crystal	symmetry	case	method	remark	result	measured
UAuGe	P63/mmc	-	r2SCAN meta-GGA	-	ħω_p 1.70 eV; √⟨v_F²⟩ 1.63 ×10⁵ m/s; ρ0λ product 30.5 ×10⁻¹⁶ Ω m²; minimum plasma frequency 1.40 eV; maximum plasma energy ħω_p 2.18 eV; best-axis ρλ 19.6 ×10⁻¹⁶ Ω m²	-
Ti(0001) [P63/mmc]/CsICl2(01-12) [R-3m] interface	-	-	r2SCAN+rVV10	this method failed a lab check: work of separation	separation work 2.84 J/m2	-
ordered AuGaSe0.5S1.5	No. 5	-	r2SCAN shifted to the HSE06 gap	-	principal refractive index at 589 nm (7° from a) 2.67; RI at 589 nm (along b) 2.86; refractive index (589 nm, nearly ⊥ ab plane) 3.19	-
Zr4Cu2S	C2/m	-	r2SCAN meta-GGA	-	EFG tensor eigenvalue Vzz for Cu -4.07 ×10²¹ V/m²; asymmetry parameter of the electric field gradient at Cu 0.39; magnitude of the Cu quadrupole coupling constant 21.6 MHz; highest ν_NQR(Cu) 11.1 MHz; EFG tensor eigenvalue Vzz for S -0.75 ×10²¹ V/m²; asymmetry parameter of the electric field gradient at S 0.85	-
ZrCl (zirconium monochloride)	No. 166	-	r2SCAN+rVV10	-	E_f -1.6 eV/atom	formation enthalpy -63 kcal/mol, or -1.37 eV/atom (single crystal, 298.15 K)
SnCrKO4	No. 6	-	HSE06 hybrid DFT	-	calculated direct band gap 4.39 eV; calculated band-gap energy (incl. SOC) 4.23 eV	-
ordered ZnGe0.5Si0.5N2	No. 82	vacancy on the Zn sublattice (V_Zn), site 2c at 0 0.5 0.25, in equilibrium with the phases into which the crystal would decompose	r2SCAN with HSE06 band edges	-	formation energy in the +4 charge state with the Fermi level at the valence band maximum 4.11 eV; formation energy in the -1 charge state with the Fermi level at the valence band maximum 6.58 eV; formation energy in the -2 charge state with the Fermi level at the valence band maximum 8.35 eV	-
ordered In0.25Ga0.75Se	No. 186	-	r2SCAN's bands fitted to HSE06's (with spin-orbit coupling)	-	band gap used in the calculation (HSE06 with spin-orbit coupling) 1.65 eV	-
NpKCs2O5	No. 71	-	r2SCAN shifted to the HSE06 gap with spin–orbit coupling	-	calculated excess of the optical onset over the energy gap 0.19 eV; direct absorption onset at α = 10 μm⁻¹ 4.08 eV; direct contribution to the absorption coefficient at 589 nm 0.00 per μm; theoretical maximum power conversion efficiency of a 0.5 μm thick solar cell from direct absorption 5.8 %	-
Pb4Ni3	No. 166	-	DFT (PBEsol)	-	calculated band-gap energy 0.0 eV	-
In8As7P	F-43m	Mg on In's site, site 16e at 0.62 0.62 0.62, in the growth that favours it most	r2SCAN+rVV10 with HSE06 band edges	-	midgap formation energy 0.64 eV	-
FrYB4H16	No. 88	-	HSE06 hybrid DFT	-	calculated band-gap energy 7.4 eV	-
PuNaFr2I6	No. 225	-	r2SCAN+rVV10 shifted to the HSE06 gap	-	direct absorption onset at α = 10 μm⁻¹ 5.14 eV; direct contribution to the absorption coefficient at 589 nm 0.00 per μm; theoretical maximum power conversion efficiency of a 0.5 μm thick solar cell from direct absorption 1.0 %	-
Sn2Zr3Se8	No. 12	Sn antisite on the Se site (Sn_Se), site 4i at 0.11 0 0.4, in the growth that favours it most	r2SCAN+rVV10 with HSE06 band edges	further charges may be stable	formation energy in the +4 charge state with the Fermi level at the valence band maximum 1.15 eV; formation energy in the +3 charge state with the Fermi level at the valence band maximum 1.28 eV; formation energy in the +2 charge state with the Fermi level at the valence band maximum 1.69 eV; formation energy in the +1 charge state with the Fermi level at the valence band maximum 2.06 eV; formation energy in the 0 charge state with the Fermi level at the valence band maximum 2.53 eV; formation energy in the -1 charge state with the Fermi level at the valence band maximum 3.08 eV	-
Bi2Se3/WSe2 heterobilayer	-	-	HSE06 with r2SCAN's spin-orbit shift	unreliable, as it has next to no gap	calculated band gap of the bottom layer 1.72 eV	-
Sc5CoNi4	P4/mmm	-	r2SCAN meta-GGA	-	dNN(Sc–Co) 2.71 Å; dNN(Sc–Ni) 2.72 Å	-
AlMg14CuO16	No. 123	-	r2SCAN meta-GGA	-	u_rms,∥c(O, 298 K) 0.066 Å; u_rms,⊥c(O, 298 K) 0.065 Å	-
YLa3O	No. 221	-	SCAN+rVV10	-	calculated band-gap energy 0.0 eV	-
HgP2	No. 164	-	r2SCAN+rVV10	-	EFG tensor eigenvalue Vzz for P -5.85 ×10²¹ V/m²; asymmetry parameter of the electric field gradient at P 0.00	-
Ag2S3	No. 43	positive charge carriers (holes)	HSE06 with spin–orbit coupling	-	thermoelectric power (TEP) at 600 K with doping of 1e+18 per cubic centimetre 525 μV K⁻¹; thermoelectric power (TEP) at 600 K with doping of 1e+19 per cubic centimetre 329 μV K⁻¹; thermoelectric power (TEP) at 600 K with doping of 1e+20 per cubic centimetre 150 μV K⁻¹; thermoelectric power (TEP) at 600 K with doping of 1e+21 per cubic centimetre 39 μV K⁻¹	-
IrTeSe2	No. 1	-	r2SCAN meta-GGA	-	L* value 73; CIE a* -1; color parameter b* 1; chroma (C*ab) 1	-
4H-silicon carbide	-	substitutional Li impurity at the C site (Li_C), site 2a at 0 0 0.19	r2SCAN with HSE06 band edges	further charges may be stable	(3+/2+) defect level above the top of the valence band 1.34 eV; (3+/2+) defect level below the bottom of the conduction band 1.80 eV; (2+/1+) defect level above the top of the valence band 1.61 eV; (2+/1+) defect level below the bottom of the conduction band 1.53 eV; (1+/0) defect level above the top of the valence band 2.09 eV; (1+/0) defect level below the bottom of the conduction band 1.05 eV	-
NiSnF6	R-3	-	DFT (PBEsol)	-	mean atomic volume 13 Å3/atom	volume 13.18 Å³/atom (diffraction)
ZnLiI3	No. 2	-	r2SCAN+rVV10	-	energy per unit area required to peel a layer from the bulk 9.8 meV Å⁻²; E_exfoliation 49 meV per atom; exfoliation energy from a more stable stacking 10.9 meV Å⁻²	-
Ag2In2SiS6	Cc	-	r2SCAN meta-GGA	-	44 component of the elastic stiffness tensor in Voigt notation 16.8 GPa; 55 component of the elastic stiffness tensor in Voigt notation 19.6 GPa; 66 component of the elastic stiffness tensor in Voigt notation 17.0 GPa; 15 component of the elastic stiffness tensor in Voigt notation -2.8 GPa; 25 component of the elastic stiffness tensor in Voigt notation 0.9 GPa; 35 component of the elastic stiffness tensor in Voigt notation -1.5 GPa	-
PtLa7Br12	No. 148	-	r2SCAN+rVV10	-	mean atomic volume 35 Å3/atom	-
Ga2Bi2Se5	No. 164	-	r2SCAN+rVV10	-	bulk modulus B0 40 GPa	-
Mn2CrB6	No. 71	-	r2SCAN meta-GGA	-	11 component of the elastic stiffness tensor in Voigt notation 545 GPa; 12 component of the elastic stiffness tensor in Voigt notation 161 GPa; 13 component of the elastic stiffness tensor in Voigt notation 177 GPa; 22 component of the elastic stiffness tensor in Voigt notation 736 GPa; 23 component of the elastic stiffness tensor in Voigt notation 163 GPa; 33 component of the elastic stiffness tensor in Voigt notation 696 GPa	-
KMgPuCl6	P-31c	-	r2SCAN+rVV10	-	saturation magnetisation μ_0M_s 0.22 T	-
HgAg2SiS4	No. 121	-	r2SCAN meta-GGA	-	highest thickness-shear piezoelectric coupling K² 6.5 %; largest effective transverse piezoelectric coefficient of a clamped film 0.49 C m⁻²; energy harvesting figure of merit in the optimum orientation 2.1 GPa	-
ErSi in contact with Si(001), with interfacial Ba	-	-	r2SCAN with HSE06 band edges	this method failed its lab check; 4f levels left out	n-type Schottky barrier height 0.44 eV; p-type Schottky barrier height 0.68 eV	-
thortveitite (scandium disilicate)	No. 12	-	r2SCAN meta-GGA	-	lowest ω_opt(Γ) (< 0 if imaginary) 139.4 1/cm; mean electronic dielectric constant ε∞ 3.335; directionally averaged long-wavelength refractive index 1.826	refractive index 1.803 (at 589 nm, greatest principal value)